First-principles data

r²SCAN run on CaGe2 (calcium digermanide) (space group P-3m1) finished: shear modulus = 42.4 GPa, Young's modulus = 102 GPa, Poisson ratio = 0.20, density = 4.34 g/cm³, hydrostatic bulk modulus = 56.9 GPa, universal anisotropy index = 0.12
r2SCAN+rVV10 run on Sc2Se3 (scandium sesquiselenide) (space group Fddd) finished: shear modulus = 37 GPa, Young's modulus = 90 GPa
r2SCAN+rVV10 run on C6H4HgN4S2 (space group C2/c) finished: shear modulus = 8.1 GPa, Young's modulus = 20.7 GPa, Poisson ratio = 0.27, density = 2.93 g/cm³, hydrostatic bulk modulus = 14.8 GPa, universal anisotropy index = 1.2
PBEsol run on MnP-type iridium monosilicide (space group Pnma) finished: shear modulus = 93 GPa, Young's modulus = 246 GPa
r²SCAN run on NbN (niobium(III) nitride) (space group P-6m2) finished: shear modulus = 218 GPa, Young's modulus = 536 GPa [expt.: NbN (hexagonal epsilon, P63/mmc): shear modulus = 201 GPa (ceramic, 300 K, ultrasonic measurements); NbN (hexagonal): Young's modulus = 480 GPa]
r²SCAN run on Pt-Cu-Al compound Pt3Cu2Al (space group Cmmm) finished: shear modulus = 72.6 GPa, Young's modulus = 196 GPa, Poisson ratio = 0.35, density = 15 g/cm³, hydrostatic bulk modulus = 211 GPa, universal anisotropy index = 1.3
r²SCAN run on Nb-Rh-Zn compound Nb4Rh5Zn (space group P4/mmm) finished: shear modulus = 80.8 GPa, Young's modulus = 217 GPa, Poisson ratio = 0.34, density = 10.4 g/cm³, hydrostatic bulk modulus = 226 GPa, universal anisotropy index = 0.55
r²SCAN run on TiMn2 (space group P63/mmc) finished: shear modulus = 93 GPa, Young's modulus = 206 GPa [expt.: Young's modulus = 217 GPa (micro-indentation at room temperature)]
r²SCAN run on MoSi2-type OsAl2 finished: shear modulus = 157 GPa, Young's modulus = 376 GPa
r²SCAN run on Ba2Zn3As2O2 (space group I4/mmm) finished: shear modulus = 43 GPa, Young's modulus = 108 GPa
r²SCAN run on lanthanum iridium sulfide (La4Ir2S) (space group C2/m) finished: shear modulus = 17.7 GPa, Young's modulus = 46.8 GPa, Poisson ratio = 0.33, density = 7.51 g/cm³, hydrostatic bulk modulus = 43.2 GPa, universal anisotropy index = 0.34
r2SCAN+U run on CaMnO2 (space group Pmmn) finished: shear modulus = 69.4 GPa, Young's modulus = 178 GPa, Poisson ratio = 0.28, density = 4.29 g/cm³, hydrostatic bulk modulus = 135 GPa, universal anisotropy index = 0.25
r²SCAN run on Mn-Fe-Al compound MnFe3Al (space group P21/c) finished: shear modulus = 69 GPa, Young's modulus = 174 GPa
PBEsol run on Fe-Pt compound Fe5Pt3 (space group Cmmm) finished: shear modulus = 80 GPa, Young's modulus = 212 GPa
r²SCAN run on Ca2InTaO6 (space group C2/m) finished: shear modulus = 78.8 GPa, Young's modulus = 204 GPa, Poisson ratio = 0.30, density = 6.19 g/cm³, hydrostatic bulk modulus = 166 GPa, universal anisotropy index = 0.16
r²SCAN run on NaHF2 (sodium acid fluoride) (space group I4/mcm) finished: shear modulus = 25.5 GPa, Young's modulus = 64.3 GPa, Poisson ratio = 0.26, density = 2.70 g/cm³, hydrostatic bulk modulus = 43.6 GPa, universal anisotropy index = 1.6 [expt.: NaHF2 (R-3m): density = 2.14 g/cm³]